Calculated properties

Q: What does HSE06 give for potassium scandium tungstate (No. 164)?
A: The volume per atom is 18.0 Å^3/atom.

Q: What does PET-MAD-S 1.6 (machine-learned potential) give for rock-salt NaCl (No. 225) (at 8 GPa)?
A: The volume per atom is 18.2 Å^3/atom.
When NaCl (Fm-3m) at ambient pressure is measured, the volume is 22.42 Å³/atom (295 K, diffraction).

Q: What does r2SCAN give for KCdSb (potassium cadmium antimonide) (No. 129)?
A: The volume per atom is 32.2 Å^3/atom.

Q: What does r2SCAN give for Sn2WO5 (C2/m)?
A: The volume per atom is 16.7 Å^3/atom.

Task: estimate the r2SCAN result for Li3NiGa2 (P3m1).
Answer: volume per atom 12.9 Å^3/atom

Task: estimate the r2SCAN result for Mg2BeN2 (magnesium beryllium nitride) (No. 14).
Answer: volume per atom 10.5 Å^3/atom

Q: What does r2SCAN give for Na2PtI6 (sodium platinum iodide) (No. 225)?
A: The volume per atom is 38.5 Å^3/atom.

Task: estimate the r2SCAN+U+rVV10 result for Mn3Cr2I12 (manganese chromium iodide) (No. 148).
Answer: volume per atom 32.8 Å^3/atom